HgCd3Mg2S6 [P3m1] was studied in DFT (PBEsol), where its bulk modulus K equals 60 GPa.
Within DFT (r2SCAN), VRh5Al4 [P4/mmm] (remark: metallic, and in good metals electrons carry most of the heat) is found to have a bulk modulus divided by modulus of rigidity of 2.09, a vl of 6.44 km s⁻¹, a shear sound velocity of 3.48 km s⁻¹, an average acoustic velocity of 3.89 km s⁻¹, a Debye temp. of 488 K and a minimal lattice thermal conductivity (k_min) of 1.3 W/(m·K).
OsLuH5 [Cmcm] was studied in r²SCAN shifted to the HSE06 gap, where its computed absorption onset relative to the band gap equals 0.06 eV, its energy at which direct absorption first reaches 10 per micrometre equals 2.70 eV, its α_dir(589 nm) equals 0.00 per μm and its maximum theoretical PV efficiency for a 0.5-micrometer-thick absorber (direct absorption only) equals 9.2 %.
AlGa4N2As3 [R3m] was studied in DFT (r2SCAN), where its lattice constant a equals 3.671 Å and its lattice parameter c equals 45.49 Å.
β-cristobalite-type GeO2 [I-42d] was studied in PET-OMat-S (machine-learned potential), where its mean atomic volume equals 16.7 Å³/atom. In the lab, GeO2 (P42/mnm) shows a volume of 9.26 Å³/atom (diffraction).
Within r²SCAN+rVV10, Hg3As4O12I2 [C2/c] is found to have a mass per unit volume of 6.50 g/cm³, an energy relative to competing phases of 9 meV/atom and a crystal binding energy relative to isolated atoms of 3.50 eV atom⁻¹.
Bi12Rh3Cl2 [Fddd] was studied in r²SCAN+rVV10, where its computed band gap Eg equals 0.00 eV.
Tb_Ba in norsethite BaMgC2O6 [R-3c] was studied in r²SCAN with HSE06 band edges (remark: further charges may be stable; 4f levels left out), where its (−1/−2) thermodynamic transition level above the valence band edge equals 5.40 eV.
Within DFT (r2SCAN), ZrMgO3 [R3c] is found to have a lattice vibrational free energy at 50 K of 69 meV/atom, a lattice vibrational free energy at 100 K of 68 meV/atom, a lattice vibrational free energy at 200 K of 61 meV/atom, a lattice vibrational free energy at 298 K of 48 meV/atom, a lattice vibrational free energy at 600 K of -30 meV/atom and a lattice vibrational free energy at 1000 K of -188 meV/atom.
Within r²SCAN with the coupling to phonons, CuAs [P63/mmc] is found to have a r2SCAN electronic specific heat coefficient γ, including any spin-orbit correction of 3.77 mJ/(mol K²).
Ni2YGe2 [P4/nmm] was studied in DFT (r2SCAN), where its imaginary part of the interband dielectric function at 3 eV equals 8.9 and its imaginary part of the interband dielectric function at 5 eV equals 9.9.
Ge2CN4 [Aea2] was studied in HSE06+BSE, where its ground-state direct-exciton binding energy equals 0.991 eV, its photon energy of the first optically allowed exciton resonance equals 4.678 eV and its index of refraction at 589 nm (excitons included) equals 1.982.
Pd3Te2 [Cmcm] was studied in DFT (r2SCAN), where its modulus of rigidity (G) equals 27 GPa and its Young's modulus E equals 76 GPa.
Within DFT (r2SCAN), BiNa3O4 [P2/c] (T/K = 300) is found to have a lattice heat conductivity of 2.9 W/(m·K), a phonon thermal conductivity of the isotopically pure crystal of 2.9 W/(m·K), a phonon thermal conductivity κph in grains of size 100 nm of 2.1 W/(m·K), a lattice thermal diffusivity of 1.1 mm²/s, a heat capacity at constant volume (Cv) of 2.68 MJ/(m³ K) and a heat-capacity-weighted mean anharmonic linewidth relative to frequency (%) of 2.8.
La_Al in α-Al2O3 (at the defect's most favorable μ limit) was studied in r²SCAN with HSE06 band edges, where its formation energy ΔEf with the Fermi level at the center of the bandgap equals 4.95 eV.
VBiO4 [Cmcm] was studied in DFT (r2SCAN), where its mean atomic volume equals 16.0 Å³/atom. When VBiO4 (Pbcn) is measured, the volume is 13.46 Å³/atom (diffraction).
Within DFT (r2SCAN), Ca3TaN3 [Cmcm] is found to have a modulus of rigidity (G) of 49.1 GPa, a Young's modulus E of 124 GPa, a negative ratio of transverse to axial strain of 0.26, a mass per unit volume of 4.77 g/cm³, a hydrostatic bulk modulus of 86.3 GPa and a universal anisotropy index A^U of 0.46.
OsMg15Br6Cl26 [C2/m] was studied in r²SCAN+rVV10, where its E_form equals -2.00 eV atom⁻¹.
The (11-20) surface of RhCo2Ni [P3m1] (7.7 Å film) was studied in hybrid DFT (HSE06) (remark: doubtful: it includes the strain energy of another functional's geometry), where its E_surf equals 1.87 J/m².
Within DFT (r2SCAN), LaSb2O6 [P-31m] is found to have a N_5d(EF) of La in states/(eV·La atom) of 0.20, a N_4f(EF) of La in states/(eV·La atom) of 0.092, a N_5s(EF) of Sb in states/(eV·Sb atom) of 0.42, a N_5p(EF) of Sb in states/(eV·Sb atom) of 0.008 and a N_2p(EF) of O in states/(eV·O atom) of 0.14.
Within DFT (r2SCAN), the interface between TaNi3 and GaSb(110) is found to have an interface energy per unit area of 0.85 J/m².
P4/mbm YB4(100) on Im-3m Fe(111) was studied in r²SCAN+rVV10, where its ideal work of separation equals 3.25 J/m², its shortest nearest-neighbour distance across the interface equals 1.99 Å and its ΔΦ (film relative to the substrate) equals -0.02 eV.
Within r²SCAN with HSE06 band edges, Li on Cd's site in Mg2CdZnS4 [I-42m] (remark: further charges may be stable) is found to have an unpaired-spin count for q = 0 of 1 and an unpaired-spin count for q = -1 of 0.00.
Pd5ZrCa4 [P4/mmm] was studied in DFT (r2SCAN), where its resistivity × MFP, worst axis equals 38.9 ×10⁻¹⁶ Ω m².
Within r²SCAN+rVV10 shifted to the HSE06 gap, SbOF3 [P21/c] is found to have an energy at which direct absorption first reaches 1 per micrometre of 4.34 eV, a computed absorption onset relative to the band gap of 0.18 eV, an energy at which direct absorption first reaches 10 per micrometre of 5.77 eV, an α_dir(589 nm) of 0.00 per μm and a maximum theoretical PV efficiency for a 0.5-micrometer-thick absorber (direct absorption only) of 0.0 %.
Within r²SCAN+rVV10, SnRbBr2Cl [I4/mcm] is found to have an average electron effective mass of 0.39 mₑ.
InZnRhNi [Pmmm] was studied in DFT (r2SCAN), where its resistivity × MFP, worst axis equals 22.4 ×10⁻¹⁶ Ω m².
Li2CuSb [Cmcm] was studied in DFT (r2SCAN), where its mass per unit volume equals 4.78 g/cm³, its energy relative to competing phases equals 49 meV/atom, its crystal binding energy relative to isolated atoms equals 2.86 eV atom⁻¹ and its DOS at EF equals 0.10 per eV per atom.
Within r²SCAN+U and HSE06, inverse trirutile Cr2TeO6 is found to have a low-frequency dielectric constant of 10.0.
Within r²SCAN+rVV10, PaInNa2Te4 [P2/m] is found to have an unsigned on-site spin magnetic moment (Pa, w/ SOC) of 0.75 μB.
Al3CoHf2 [P63/mmc] was studied in PBEsol+DMFT, where its maximum long-time d-shell magnetic moment in the paramagnetic phase equals 0.403 μB and its largest instantaneous d-electron local moment equals 1.457 μB.
TaAuS3 [Pnma] was studied in DFT (r2SCAN), where its me* (DOS) equals 2.4 mₑ, its conduction band effective density of states Nc at 300 K equals 9.2e+19 per cm³, its ΔE to next CB equals 0.00 eV, its effective mass of a hole (m*h) equals 1.5 mₑ, its mdh* equals 2.3 mₑ and its 300 K effective density of valence-band states NV equals 8.8e+19 per cm³.